DFT results

Task: estimate the r²SCAN with HSE06 band edges result for a Cl_O center in MgSb₂O₄ (space group No. 135) (Wyckoff position 8h (0.13, 0.4, 0), at the chemical potential limit most favourable to the defect) (remark: further charges may be stable).
Answer: E_f(q = +1, EF = E_VBM) -0.93 eV and E_f(q = -1, EF = E_VBM) 5.10 eV

Task: estimate the r2SCAN result for TaPd₅Pt₆ (space group No. 71).
Answer: imaginary part of the interband dielectric function at 0.5 eV 142, imaginary part of the interband dielectric function at 0.75 eV 90, imaginary part of the interband dielectric function at 1 eV 60, imaginary part of the interband dielectric function at 1.25 eV 44, imaginary part of the interband dielectric function at 1.5 eV 34 and imaginary part of the interband dielectric function at 2 eV 26

Q: What does r²SCAN+U+rVV10 give for Cs₂InTiCl₆ (space group No. 71)?
A: The theoretical direct band gap is 1.73 eV.

Task: estimate the r²SCAN with HSE06 band edges result for an Al_Zn center in AgZnPO₄ (space group No. 14) (in the growth environment that most promotes this defect) (remark: further charges may be stable).
Answer: E_f(q = +1, EF = E_VBM) -1.00 eV

Q: What does r2SCAN give for amorphous Si67P28K5 oxide (remark: a learned potential made the glass)?
A: The static dielectric constant is 4.362.

Q: What does r2SCAN give for Mg₂Ag₅Sn (space group No. 139)?
A: The resistivity–mean free path product along the worst axis is 13.3 ×10⁻¹⁶ Ω m².

Task: estimate the r2SCAN result for SrNi4As2 (space group Cmmm).
Answer: resistivity–mean free path product along the worst axis 18.3 ×10⁻¹⁶ Ω m² and degree of spin polarization of the current 22 %

Task: estimate the r2SCAN result for HfPd₉Bi₂ (space group No. 123).
Answer: CIE L* 82, CIELAB red-green coordinate a* -1, CIELAB b* (+ yellow, − blue) 3 and C* value in CIELAB color space 3

Task: estimate the r2SCAN result for TiMnAl₆ (space group No. 123).
Answer: rigidity modulus 96.2 GPa, Young modulus 223 GPa, transverse contraction ratio 0.16, volumetric mass density 3.70 g/cm3, bulk modulus under hydrostatic loading 109 GPa and elastic anisotropy index Aᵁ 0.19

Task: estimate the revTPSS result for Ni (space group Fm-3m).
Answer: average volume per atom 10.3 Å3/atom
Experimentally, it has a volume of 10.94 Å³/atom (293 K, diffraction).

Task: estimate the r²SCAN shifted to the HSE06 gap result for RaCmF₅ (space group No. 15).
Answer: refractive index at 589 nm in a direction 34° from the a axis 1.58, refractive index at 589 nm at 37° to the c axis 1.60 and index of refraction for b-polarized light (589 nm) 1.60

Task: estimate the r2SCAN result for YMgZr (space group No. 59).
Answer: g(EF) 0.77 per eV per atom

Task: estimate the r2SCAN result for VCuSb (space group No. 139).
Answer: principal EFG component Vzz at the V site -1.59 ×10²¹ V/m², V quadrupolar asymmetry parameter ηQ 0.30, magnitude of CQ(V) 2.00 MHz, highest pure quadrupole resonance frequency of vanadium 0.424 MHz, principal EFG component Vzz at the Cu site -0.92 ×10²¹ V/m² and Cu quadrupolar asymmetry parameter ηQ 0.00

Q: What does HSE06 give for RhV₃O₉ (space group No. 15)?
A: The theoretical direct band gap is 2.24 eV and the theoretical fundamental gap including spin–orbit effects is 2.19 eV.

Q: What does r²SCAN+D3 give for Hf₂SnC MAX phase?
A: The elastic constant C33 is 271 GPa, the elastic constant C44 is 109 GPa and the elastic constant C66 is 99.5 GPa.

Q: What does r²SCAN with spin–orbit coupling give for NaCaF3 (space group Pnma)?
A: The spin splitting of the valence band is 0.00 meV, the linear-in-k valence-band spin-splitting parameter is 0.00 eV Å, the energy separation of the spin-split conduction bands is 0.00 meV and the conduction-band spin-splitting constant α is 0.00 eV Å.

Q: What does r²SCAN+rVV10 with HSE06 band edges give for a Se_Al center in Al₄SnSe₇ (space group No. 7) (Wyckoff position 2a at (0, 0.06, 0), chemical potentials most favourable to the defect)?
A: The E_f(q = -3, EF = E_VBM) is 7.71 eV.

Q: What does SevenNet-l3i5 (machine-learned potential) give for a neutral Pt_Mn center (next to 4 Mn, 6 Ni and 2 Pt) in Mn₃Fe₃Pt₂Ni₄ (space group No. 10) (supercell size: 36 atoms, reference: pure elements) (remark: doubtful: it relaxed to a cell whose proportions differ from the given one's by over 8%)?
A: The formation energy E_f is -0.84 eV.

Q: What does r2SCAN give for a cubic BaF₂(111) slab?
A: The surface energy is 0.35 J m⁻².
In the lab, it shows a surface energy of 0.28 J/m² ((111) face, extrapolated to 0 K, cleavage or contact angle).

Task: estimate the r²SCAN+rVV10 result for C₁₂H₁₄O₄Zn (space group No. 9).
Answer: number of electrons in occupied 3d states per Zn atom 9.9, VBM-referenced center of mass of the occupied Zn 3d partial DOS -4.19 eV, number of electrons in occupied 1s states per H atom 0.8, VBM-referenced center of mass of the occupied H 1s partial DOS -4.19 eV, number of electrons in occupied 2p states per C atom 2.8 and VBM-referenced center of mass of the occupied C 2p partial DOS -3.87 eV

Task: estimate the r²SCAN+rVV10 result for Bi2Sn2Te2S3 (space group P-3m1).
Answer: rigidity modulus 21.9 GPa, Young modulus 54.8 GPa, transverse contraction ratio 0.25, volumetric mass density 6.53 g/cm3, bulk modulus under hydrostatic loading 35.1 GPa and elastic anisotropy index Aᵁ 1.2

Task: estimate the r2SCAN result for monoclinic Cu₂SiS₃.
Answer: powder SHG coefficient 58.6 pm/V, largest nonlinear optical coefficient d with fundamental and second harmonic polarised in the same direction 104 pm/V and Miller's ratio 0.168 pm/V

Q: What does r2SCAN give for melt-quenched amorphous Ni–Y (77 at.% Ni and 23 at.% Y) (remark: a learned potential made the glass)?
A: The gravimetric density is 7.524 g/cm3 and the energy of formation is -0.190 eV/atom.

Q: What does r2SCAN give for Y₂Cr₂Si₂C (space group No. 12)?
A: The rigidity modulus is 77.7 GPa, the Young modulus is 187 GPa, the transverse contraction ratio is 0.20, the volumetric mass density is 4.97 g/cm3, the bulk modulus under hydrostatic loading is 105 GPa and the elastic anisotropy index Aᵁ is 0.34.

Q: What does GW (G0W0 from r²SCAN) give for In3GaP4 (space group P-43m)?
A: The theoretical direct band gap is 1.61 eV, the quasiparticle residue at the top of the valence band is 0.76, the QP renormalization factor Z_CBM is 0.78, the theoretical fundamental gap including spin–orbit effects is 1.58 eV and the theoretical minimum direct band gap with spin-orbit coupling is 1.58 eV.
Experiment gives In0.75Ga0.25P (P63mc) a band gap of 1.6 eV (nanostructure, 10 K, photoluminescence assigned to band-to-band emission).

Task: estimate the r²SCAN+rVV10 with HSE06 band edges result for SrZnO₂(001) on top of SrGa₂Te₄(010).
Answer: ΔEv (film relative to the substrate) -1.75 eV and ΔEc (film relative to the substrate) 1.26 eV

Task: estimate the r²SCAN with spin–orbit coupling result for holes in the valence band of normal spinel MgAl₂O₄.
Answer: Seebeck coefficient at 900 K and a carrier concentration of 1e+18 cm⁻³ 899 μV/K, Seebeck coefficient at 900 K and a carrier concentration of 1e+19 cm⁻³ 701 μV/K, Seebeck coefficient at 900 K and a carrier concentration of 1e+20 cm⁻³ 502 μV/K and Seebeck coefficient at 900 K and a carrier concentration of 1e+21 cm⁻³ 303 μV/K

Task: estimate the r²SCAN+rVV10 result for C₂H₆Hg (space group No. 14) (pressurized to 2 GPa) (remark: doubtful).
Answer: orientationally averaged effective hole mass (harmonic average) 1.820 m₀

Q: What does r2SCAN give for the (111) surface of Bi2TeO6 (space group Cmce)?
A: The surface energy is 0.94 J m⁻².

Q: What does the study of adsorption in HSE06+D4 (starting from r²SCAN's structures) give for an Y₅Zr₃N₈(011̄2) slab (space group No. 166) (remark: on one of two sides that nearly tie)?
A: The energy change on oxygen adsorption using the HSE06 hybrid functional with Grimme's D4 dispersion is -0.44 eV.

Q: What does HSE06 give for the Hᵢ-Sn_In associate in CuAu-I ordered In₀.₅Ga₀.₅As (alloy with ordered site occupancy)?
A: The net spin moment at charge +2 is 0 μB and the net spin moment at charge 0 is 0 μB.

Q: What does r²SCAN+rVV10 give for W₃MoSe₆S₂ (space group No. 156) (at T = 300 K)?
A: The frequency below which phonons contribute 50% of κL is 76 cm^-1 and the frequency below which phonons contribute 90% of κL is 126 cm^-1.